Measurements on Al (Fm-3m) at ambient pressure find a linear thermal expansion coefficient of 23.6 10⁻⁶/K (wrought) and a Grüneisen parameter of 2.2 (295 K, from tabulated expansion). Measurements on Al (fcc, Fm-3m) at ambient pressure find a heat capacity of 24.2 J/(mol K) (273 to 373 K) and a standard entropy of 28.3 J/(mol K) (298 K). According to PBE, fcc aluminum (Al) (2.5 GPa) has a mean linear thermal expansivity at 300 K of 17.55 ppm/K, a Grüneisen coefficient at a temperature of 300 K of 1.995, a C$_{p}$ at 300 K of 23.57 J/(mol K) and a 298.15 K entropy of 26.09 J/(mol K).
According to PBEsol, Zr3NbC4 (Pm-3m) has a mean linear thermal expansivity at 300 K of 6.113 ppm/K, a Grüneisen coefficient at a temperature of 300 K of 1.839, a C$_{p}$ at 300 K of 152.64 J/(mol K) and a 298.15 K entropy of 136.32 J/(mol K).